{"compound": "orthorhombic LaBiFe2O6", "space_group": "Pmn2_1", "method": "r2SCAN", "V/N [Å³/atom]": 12.2}
{"compound": "hexagonal Zr6CoAl2", "space_group": "P-62m", "method": "r2SCAN", "V/N [Å³/atom]": 20.2}
{"compound": "NiAs-type MgS", "space_group": "P6_3/mmc", "expt.": "MgS (Fm-3m): volume 17.61 Å³/atom (diffraction)", "method": "r2SCAN", "V/N [Å³/atom]": 17.7}
{"compound": "orthorhombic HfTiLiCuSn4", "space_group": "Pmm2", "method": "r2SCAN", "V/N [Å³/atom]": 19.5}
{"compound": "orthorhombic La6InGe2", "space_group": "Immm", "method": "r2SCAN", "V/N [Å³/atom]": 32.0}
{"compound": "orthorhombic Fe5CoAl6", "space_group": "Cmmm", "system": "NSP calculation", "method": "r2SCAN", "V/N [Å³/atom]": 11.4}
{"compound": "orthorhombic BiRh3O6", "space_group": "Cmmm", "method": "r2SCAN", "V/N [Å³/atom]": 11.8}
{"compound": "rhombohedral Cs2Co3CrF12", "space_group": "R-3m", "method": "r2SCAN+U", "V/N [Å³/atom]": 15.5}
{"compound": "tetragonal Ti2Ni3Al", "space_group": "P4/mmm", "method": "r2SCAN", "V/N [Å³/atom]": 12.8}
{"compound": "trigonal TiPt3S4Se4", "space_group": "P3m1", "system": "at 1 GPa", "method": "rev-vdW-DF2", "V/N [Å³/atom]": 19.5}
{"compound": "trigonal BaTa2O6", "space_group": "P-31m", "method": "r2SCAN", "V/N [Å³/atom]": 15.7}
{"compound": "orthorhombic Mn2Ti3SnO12", "space_group": "Cmm2", "method": "r2SCANh", "V/N [Å³/atom]": 10.2}
{"compound": "tetragonal LuP2O4Cl", "space_group": "P4/mmm", "method": "MACE-MPA-0 (machine-learned potential)", "V/N [Å³/atom]": 12.4}
{"compound": "tetragonal VPd2Pt", "space_group": "P4/mmm", "method": "revTPSS", "V/N [Å³/atom]": 14.3}
{"compound": "monoclinic RbAuCl4", "space_group": "C2/c", "expt.": "volume 29.33 Å³/atom (diffraction)", "method": "revTPSS", "V/N [Å³/atom]": 32.1}
{"compound": "hexagonal TiCo7", "space_group": "P-6m2", "method": "MEAM (force field)", "V/N [Å³/atom]": 11.4}
{"compound": "Hf2Ni2Pd", "space_group": "P4/mbm", "method": "r2SCAN", "V/N [Å³/atom]": 15.5}
{"compound": "BiYF6", "space_group": "Fm-3m", "method": "r2SCAN+D3(BJ)-ATM", "V/N [Å³/atom]": 21.8}
{"compound": "Na3LiHf2Te6", "space_group": "C2/m", "method": "r2SCAN+rVV10", "V/N [Å³/atom]": 28.3}
{"compound": "trigonal Ca2MgS3", "space_group": "P-3m1", "method": "PBEsol", "V/N [Å³/atom]": 20.6}
{"compound": "monoclinic Ag7Ni3", "space_group": "C2/m", "method": "PET-OMat-S (machine-learned potential)", "V/N [Å³/atom]": 15.6}
{"compound": "monoclinic KInS", "space_group": "P2_1/m", "system": "(001)-plane biaxial strain: +2%", "method": "PET-OMat-S (machine-learned potential)", "V/N [Å³/atom]": 33.2}
{"compound": "rhombohedral ScKS2", "space_group": "R-3m", "expt.": "volume 22.76 Å³/atom (292 K, diffraction)", "method": "PET-MAD-S 1.6+D3(BJ) (machine-learned potential)", "V/N [Å³/atom]": 22.5}
{"compound": "rhombohedral HfSn2Se6", "space_group": "R-3", "system": "+3.6% [11-20] uniaxial strain", "method": "rev-vdW-DF2", "V/N [Å³/atom]": 26.7}